Calculated properties

TlSe in I4/mcm
functional: HSE06+D3
theoretical smallest direct band-gap energy Eg,dir: 0.91 eV
theoretical band gap including spin-orbit coupling: 0.28 eV
density: 8.74 g/cc
energy relative to competing phases: -40 meV/atom
experiment: smallest direct gap 1.05 eV (along c, polarised optical measurement), band gap 0.74 eV, density 8.2 g/cm³ (tetragonal)

mixed-valence perovskite CsAuCl3
functional: r2SCAN+D4
directionally averaged hole effective mass (harmonic mean): 0.203 m_e

Cu2MgO4 in R-3m
functional: DFT (r2SCAN)
volume: 9.9 A^3/atom

YGeI in P-3m1
functional: r2SCAN+rVV10
density: 5.43 g/cc
energy relative to competing phases: 85 meV/atom
cohesion energy: 4.41 eV per atom
DOS(EF): 0.33 per eV per atom

BaAg2TiS4 in I-42m
functional: hybrid DFT (HSE06)
theoretical energy band gap: 1.45 eV

CuNiAl3 in P3m1
functional: EAM (force field)
shear modulus (VRH average): 10.75 GPa
VRH Young's modulus: 30.98 GPa
c11: 104.8 GPa
c12: 98.51 GPa
c13: 64.26 GPa
c33: 125.5 GPa

Ti3Pt4 in R-3
functional: DFT-PBE
volume: 16.0 A^3/atom

AlGa2 in Fm-3m
functional: WC
isotropic aggregate VP: 3.680 km s⁻¹
vt (polycrystal): 0.801 km s⁻¹
Debye temperature ΘD from the average sound velocity: 101.0 K

layered LiRhO2, biaxially strained by -1% in the (0001) plane
functional: DFT-PBEsol
lattice strain perpendicular to the (0001) planes: 0.960 %

zincblende InP in F-43m, under uniaxial strain of -1.5% in the [001] direction
functional: PBE+D3
volume: 26.2 A^3/atom
experiment: unstrained InP (F-43m): volume 25.41 Å³/atom (diffraction)

Ge5SiAsP5 in Cm, sheet, 2 layers
functional: DFT (LDA)
theoretical min. direct gap: 1.051 eV

HfPd2Zn in Fm-3m
functional: DFT (r2SCAN)
shear modulus: 33 GPa
Young modulus: 93 GPa